First-principles data

compound & space group & system & experiment & method & remark & result \\
\hline
Sm2GeB2O8 & Pbcn & - & - & DFT-r2SCAN & - & electronic permittivity 3.56; ionic permittivity 8.29; refractive index 1.89; birefringence 0.053; reflectance below the gap 0.094; electronic polarisability 15.6 Å³ per formula unit \\
InAlP2 & I-42d & n-type carriers & - & HSE06 + SOC & - & Seebeck coefficient at 300 K (doping 1e+18 per cm³) -389 μV/K; Seebeck coefficient at 300 K (doping 1e+19 per cm³) -204 μV/K; Seebeck coefficient at 300 K (doping 1e+20 per cm³) -102 μV/K; Seebeck coefficient at 300 K (doping 1e+21 per cm³) -33 μV/K \\
Sc3ZrAl2 & P4/mmm & - & - & DFT-r2SCAN & - & interband ε2 (3 eV) 14; interband ε2 (5 eV) 5.5 \\
usovite-type Ba2CaCuFe2F14 & - & - & - & r2SCAN+U & - & energy above hull 0.0 meV/atom; density 4.60 g/cm³ \\
La2FeCuC & P4/mmm & - & - & r2SCAN + SOC & - & orbital moments (spins along c, Fe) 0.051 μB; orbital moments (spins along a, Fe) 0.033 μB \\
YPd6Ge & P4/mmm & - & - & DFT-r2SCAN & - & states at the Fermi level per eV per atom of its element (Y 4d) 0.18; states at the Fermi level per eV per atom of its element (Pd 4d) 0.22; states at the Fermi level per eV per atom of its element (Ge 4s) 0.021; states at the Fermi level per eV per atom of its element (Ge 4p) 0.28 \\
ZrAgIn2 & P4/mmm & - & - & DFT-HSE06 & without LO-TO splitting & top optical phonon 195 cm⁻¹ \\
Mn2ZrF8 & C2/m & - & - & r2SCAN+U & - & electron density of states mass 6.2 m_e; effective density of conduction states at 300 K 3.9e+20 per cm³; distance to the next conduction band of its spin 0.01 eV; hole mass 39 m_e; hole density of states mass 18 m_e; effective density of valence states at 300 K 2e+21 per cm³ \\
YScCuGa & F-43m & - & - & DFT-r2SCAN & - & nearest neighbours (Sc–Cu) 2.96 Å; nearest neighbours (Y–Cu) 2.96 Å; nearest neighbours (Y–Ga) 2.96 Å \\
MoFe14Ga & Cmmm & - & - & DFT-r2SCAN & - & electrons per atom (filled shells, Mo 4d) 5.4; band centre from the Fermi level (filled shells, Mo 4d) -3.19 eV; electrons per atom (filled shells, Fe 3d) 6.8; band centre from the Fermi level (filled shells, Fe 3d) -2.45 eV; electrons per atom (filled shells, Ga 4s) 1.2; band centre from the Fermi level (filled shells, Ga 4s) -7.89 eV \\
CrNi2Ir & P4/mmm & - & - & DFT-r2SCAN & - & magnetisation 0.37 T; spin polarisation at Fermi level 68 % \\
Li3Sr2TaN4 & Pnnm & - & - & DFT-r2SCAN & - & electron Frohlich coupling 2.23; electron polaron binding 107 meV; electron polaron mass 1.2 m_e; mean longitudinal polar phonon 46 meV \\
SrIr4P3 & P4/mmm & - & - & DFT-r2SCAN & - & absorption of a small sphere in water (400 to 700 nm) 14 μm²/μm³; absorption of a small sphere in water (700 to 1350 nm) 6.8 μm²/μm³ \\
CsGaPu2Cl8 & P2/m & - & - & r2SCAN+rVV10 & - & net moment 0.83 μB per atom \\
Fr2HBr & R-3m & - & - & r2SCAN + SOC & - & valence spin splitting 0.00 meV; valence spin splitting coefficient α 0.00 eV Å; conduction spin splitting 0.00 meV; conduction spin splitting coefficient α 0.00 eV Å \\
NaTl2VCl6 & C2/m & - & - & r2SCAN+U+rVV10 & - & Neel temperature 2.2 K; mean field temperature 4.0 K; Curie Weiss temperature -5.8 K; magnon bandwidth 1.3 meV; fastest magnon speed 0.95 km/s \\
beryllium oxide (BeO) & P42/mnm & under biaxial strain of +1.2% in the (100) plane & unstrained BeO (P42/mnm): volume 6.97 Å³/atom (diffraction) & PET-OMat-S+D3(BJ) (machine-learned potential) & - & volume 7.3 Å³ per atom \\
BiCmO2Cl2 & P4mm & - & - & r2SCAN shifted to the HSE06 gap & - & refractive index at 589 nm (across c) 2.30; refractive index at 589 nm (along c) 2.23 \\
trinickel diselenide (01-12) deposited on nickel monosilicide (111) & - & - & - & r2SCAN+rVV10 & - & shortest distance across 2.18 Å \\
lutetium molybdate (Lu2Mo3O12) & Pbcn & - & - & DFT-r2SCAN & - & static permittivity 7.0 \\
Bi2TeO6(010) deposited on aluminum phosphide (100) & - & - & - & r2SCAN+rVV10 & - & shortest distance across 1.82 Å; interface dipole -1.23 eV \\
GaAl4Sb5 & I-4m2 & (100) facet, thickness t = 4.4 Å & - & DFT-HSE06 & - & surface ionization energy 5.51 eV \\
Ag2Mn3Br8 & R-3m & - & - & r2SCAN+U+rVV10 shifted to the HSE06 gap & - & onset of direct absorption at 1 per μm 4.31 eV; computed onset above band gap 0.63 eV; onset of direct absorption at 10 per μm 4.83 eV; direct absorption at 589 nm 0.00 per μm; efficiency of an ideal solar cell 0.5 μm thick by direct absorption 0.0 % \\
LiAgPbBr4 & Imma & - & - & r2SCAN+rVV10 shifted to the HSE06 gap & - & refractive index at long wavelengths 2.07; electronic permittivity 4.27; refractive index at 589 nm 2.15; birefringence at long wavelengths 0.052; birefringence at 589 nm 0.057; Abbe number 18 \\
V3Cr2Pd & P4/mmm & - & - & DFT-r2SCAN & - & plasma frequency 3.31 eV; rms Fermi velocity 2.61 ×10⁵ m/s; resistivity times mean free path 14.8 ×10⁻¹⁶ Ω m²; lowest plasma frequency 2.63 eV; highest plasma frequency 3.60 eV; resistivity times mean free path along best axis 12.6 ×10⁻¹⁶ Ω m² \\
Na8TiP4 & Fd-3m & - & - & DFT-r2SCAN & - & electrons per atom (filled shells, Ti 3d) 2.8; band centre from the valence band top (filled shells, Ti 3d) -1.43 eV; electrons per atom (filled shells, P 3p) 4.6; band centre from the valence band top (filled shells, P 3p) -1.23 eV \\
La2Ag2O2SeS & P4mm & - & - & DFT-r2SCAN & - & bulk modulus 77 GPa \\
wurtzite AlN & P63mc & C on N's site next to a vacancy of Al & - & DFT-HSE06 & C_N–v_Al(+3) can rearrange into a lower defect; C_N–v_Al(+3) may not be converged; C_N–v_Al(+2) can rearrange into a lower defect; C_N–v_Al(+2) may not be converged; C_N–v_Al can rearrange into a lower defect & transition level above valence band (+3/+2) 0.92 eV; transition level below conduction band (+3/+2) 4.68 eV \\
SrAgAs & P63/mmc & - & - & HSE06 with spin-orbit coupling & - & band gap by HSE06 with spin-orbit coupling 0.32 eV; inversion energy by HSE06 (negative if inverted) 0.32 eV \\
NaCaFe2Si4O12 & P1 & - & - & r2SCAN+U & - & computed band gap 0.86 eV \\
Mn3FeP4 & Pm & - & - & DFT-r2SCAN & metallic, and in good metals electrons carry most of the heat & bulk over shear modulus 1.04; longitudinal sound speed 7.02 km/s; transverse sound speed 4.56 km/s; mean sound speed 5.00 km/s; Debye temperature 649 K; minimum lattice thermal conductivity 1.7 W/(m K) \\
CoTcO3 & R32 & - & - & DFT-r2SCAN & the magnetic order is undecided & largest atomic moment 2.50 μB; magnetisation 0.00 T \\